ZnC₂O₄ (space group P2₁/c) was studied in HSE06 hybrid DFT, where its electronic permittivity equals 2.86, its refractive index equals 1.69, its birefringence equals 0.233, its reflectance below the gap equals 0.066 and its electronic polarisability equals 6.64 Å³ per formula unit.
benitoite-type BaSnSi₃O₉ was studied in r2SCAN meta-GGA, where its electronic permittivity equals 2.75, its ionic permittivity equals 4.76, its refractive index equals 1.66, its birefringence equals 0.020, its reflectance below the gap equals 0.061 and its electronic polarisability equals 17.2 Å³ per formula unit. As measured, it has a refractive index of 1.685 (pabstite, at 589 nm, in the basal plane).
Al₂SiO₅ (space group Cmc2₁) was studied in r2SCAN meta-GGA, where its electronic permittivity equals 2.42, its lowest optical vibration at Γ equals 89 cm⁻¹ and its highest vibration at Γ, with the longitudinal shift equals 1236 cm⁻¹.
Cu₂Sc₂O₅ (space group Pna2₁) was studied in r2SCAN and HSE06, where its electronic permittivity equals 4.34, its ionic permittivity equals 10.2, its refractive index equals 2.08, its birefringence equals 0.091, its reflectance below the gap equals 0.124 and its electronic polarisability equals 12.7 Å³ per formula unit.
Within r2SCAN and r2SCAN+rVV10, CsErSiS4 (space group P212121) is found to have an electronic permittivity of 4.33, an ionic permittivity of 4.67, a refractive index of 2.08, a birefringence of 0.206, a reflectance below the gap of 0.123 and an electronic polarisability of 22.9 Å³ per formula unit.
wurtzite ZnS (structure relaxed at the r²SCAN level) was studied in r2SCAN with independent particles and HSE06's gap, where its electronic permittivity equals 5.19. Experimentally, ZnS (F-43m) has an electronic permittivity of 5.13.
La₃YZr₄O₁₄ (space group R3̄m) was studied in r2SCAN meta-GGA (remark: has imaginary modes), where its electronic permittivity equals 4.44, its refractive index equals 2.11, its birefringence equals 0.002, its reflectance below the gap equals 0.127, its electronic polarisability equals 39.4 Å³ per formula unit and its highest polar longitudinal frequency equals 668 cm-1.
Within r2SCAN and r2SCAN+rVV10, BaAg2GeSeS3 (space group P1) is found to have an electronic permittivity of 6.29, an ionic permittivity of 5.29, a refractive index of 2.51, a birefringence of 0.212, a reflectance below the gap of 0.185 and an electronic polarisability of 29.3 Å³ per formula unit.
Sr₂Sc₂O₅ (space group C2/m) was studied in HSE06 hybrid DFT, where its electronic permittivity equals 3.52, its refractive index equals 1.87, its birefringence equals 0.050, its reflectance below the gap equals 0.093 and its electronic polarisability equals 14.4 Å³ per formula unit.
MgCdGe₂P₄ (space group I4̄) was studied in HSE06 hybrid DFT, where its electronic permittivity equals 8.85, its refractive index equals 2.97, its birefringence equals 0.037, its reflectance below the gap equals 0.247 and its electronic polarisability equals 30.7 Å³ per formula unit.
LiRuO₃ (space group R3c) was studied in HSE06, on the structure from r2SCAN, where its electronic permittivity equals 11.72.
maricite NaNiPO4 (space group Pnma) was studied in r2SCAN+U and HSE06, where its electronic permittivity equals 2.96, its ionic permittivity equals 9.75, its refractive index equals 1.72, its birefringence equals 0.005, its reflectance below the gap equals 0.070 and its electronic polarisability equals 6.92 Å³ per formula unit.
In₃SeF₇ (space group P3m1) was studied in r2SCAN and r2SCAN+rVV10, where its electronic permittivity equals 2.39, its ionic permittivity equals 2.51, its refractive index equals 1.54, its birefringence equals 0.090, its reflectance below the gap equals 0.046 and its electronic polarisability equals 17.2 Å³ per formula unit.
Within r2SCAN and r2SCAN+rVV10, Cs₂ZnCl₄ (space group Pnma) is found to have an electronic permittivity of 2.64, an ionic permittivity of 4.12, a refractive index of 1.62, a birefringence of 0.014, a reflectance below the gap of 0.057 and an electronic polarisability of 18.9 Å³ per formula unit. In the lab, it shows a refractive index of 1.589 (at 589 nm, least principal value).
MgNi₄CoO₈ (space group P1̄) was studied in r2SCAN+U and HSE06, where its electronic permittivity equals 5.55, its ionic permittivity equals 4.02, its refractive index equals 2.36, its birefringence equals 0.669, its reflectance below the gap equals 0.163 and its electronic polarisability equals 20.1 Å³ per formula unit.
Ag₂MgSiS₄ (space group I4̄2m) was studied in HSE06 hybrid DFT, where its electronic permittivity equals 4.98, its refractive index equals 2.23, its birefringence equals 0.122, its reflectance below the gap equals 0.145 and its electronic polarisability equals 23.6 Å³ per formula unit.